Simulation summary

With HSE06, we obtain for inverse spinel Zn2SnO4 (#74) a minimum vertical separation between the two lowest conduction bands near the CBM (HSE06, up to 5 eV) of 3.38 eV.

With r2SCAN+rVV10, we obtain for K2Pd3Se4 (#70) (spin polarization neglected) a volume of 25 Å³/atom.

Calculations on SrAl5 (P6/mmm) with PBE yield a magnetic moment per atom of 0.0 μB per atom.

Experiment gives Ca2CrSbO6 (P21/c) a saturation moment per atom of 0.236 μB (powder, 5 K, magnetometry). Calculations on Ca2CrSbO6 (P21/c) with PBE yield a magnetic moment per atom of 0.3 μB per atom.